DFT results

Q: What does HSE06 give for IrCo3 in Imm2?
A: The theoretical band gap is 0.00 eV.

Task: estimate the HSE06 result for orthorhombic Ge3SeTe2 in Pmmn (+2.4% uniaxial strain along [100]).
Answer: theoretical band gap 0.55 eV

Q: What does TASK give for In2AlP2As in P3m1 (-1.6% biaxial strain in the (0001) plane)?
A: The theoretical band gap is 1.74 eV.

Task: estimate the r²SCANh result for hexagonal lanthanum heptatantalate in P-6c2.
Answer: theoretical band gap 4.54 eV

Q: What does GLLB-SC give for anatase TiO2 in I41/amd?
A: The theoretical band gap is 4.35 eV.
In the lab, TiO2 (I41/amd) shows a band gap of 3.2 eV (anatase).

Task: estimate the r2SCAN result for monoclinic La6Ga11TaO28 in C2.
Answer: theoretical band gap 4.25 eV

Q: What does HSE06 give for monoclinic zinc dichromate in P2_1?
A: The theoretical band gap is 3.90 eV.

Task: estimate the PBEsol result for tetragonal Mg2Cd2ZnTe5 in I-4m2.
Answer: theoretical band gap 1.26 eV

Q: What does r2SCAN give for Cs2C14Te3 in P1?
A: The theoretical band gap is 0.00 eV.

Q: What does HSE06 give for tetragonal LaCoGe in P4/nmm (-1.5% biaxial strain in the (001) plane)?
A: The theoretical band gap is 0.00 eV.

Q: What does r²SCAN+U give for orthorhombic LiMgZnCoMn2O8 in Pmn2_1?
A: The theoretical band gap is 1.75 eV.

Task: estimate the r2SCAN result for MgHfIrCu in F-43m.
Answer: theoretical band gap 0.00 eV

Task: estimate the r²SCANh result for orthorhombic YSc2GaN4 in Cmmm.
Answer: theoretical band gap 1.54 eV

Q: What does HSE06 give for the (11-20) surface of Ta2NbSiC4 in P3m1 (8.2 Å film)?
A: The theoretical band gap is 0.00 eV.

Q: What does HSE06 give for rhombohedral MgZnTeSe in R3m?
A: The theoretical band gap is 2.54 eV.

Task: estimate the r2SCAN result for rhombohedral SrNi3Zn6 in R3m.
Answer: theoretical band gap 0.00 eV

Q: What does WC give for orthorhombic Ni5Al in Pmmn?
A: The theoretical band gap is 0.00 eV.

Task: estimate the HSE06 result for SrZnF4 in I4/mcm.
Answer: theoretical band gap 6.89 eV

Q: What does evGW0@PBEsol give for sinoite (disilicon dinitride oxide) (+1.6% biaxial strain in the (100) plane)?
A: The theoretical band gap is 7.05 eV.

Task: estimate the r²SCAN+rVV10 result for trigonal cadmium pertechnetate in P-3m1.
Answer: theoretical band gap 3.66 eV

Q: What does r2SCAN give for tetragonal Fe2IrBe in P4_2/mmc?
A: The theoretical band gap is 0.00 eV.

Q: What does DD-RSH-CAM give for alpha-cristobalite silica?
A: The theoretical band gap is 10.84 eV.
In the lab, SiO2 (amorphous, fused silica) shows a band gap of 8.9 eV.

Q: What does HSE06 give for Na2Sr3US6 in C2/m?
A: The theoretical band gap is 2.83 eV.

Task: estimate the r2SCAN result for orthorhombic InGa3As2P2 in Amm2.
Answer: theoretical band gap 0.87 eV

Q: What does r²SCAN+SOC give for rhombohedral Au3AgZn4 in R-3m (at 5 GPa)?
A: The theoretical band gap is 0.00 eV.

Task: estimate the HSE06 result for monoclinic Pd2Cl3F5 in Cm.
Answer: theoretical band gap 1.31 eV

Task: estimate the r²SCAN+rVV10 result for tetragonal calcium selenogallate in I422.
Answer: theoretical band gap 2.05 eV

Task: estimate the HSE12 result for orthorhombic indium sulfide in Imm2.
Answer: theoretical band gap 2.22 eV
In experiments on In2S3 (β, I41/amd), the band gap is 2.1 eV (indirect).

Q: What does HSE06 give for orthorhombic Ca4Si3O9(OH)2 in Ama2?
A: The theoretical band gap is 6.60 eV.

Task: estimate the HSE06 result for tetragonal TaBP2O9 in I-4c2.
Answer: theoretical band gap 5.15 eV

Q: What does HSE06 give for a chemically disordered alloy of Bi1.917Cr0.083Te3 in R-3m?
A: The theoretical band gap is 0.93 eV.

Task: estimate the HSE06 result for monoclinic Zn3SbBr3 in Pm.
Answer: theoretical band gap 1.54 eV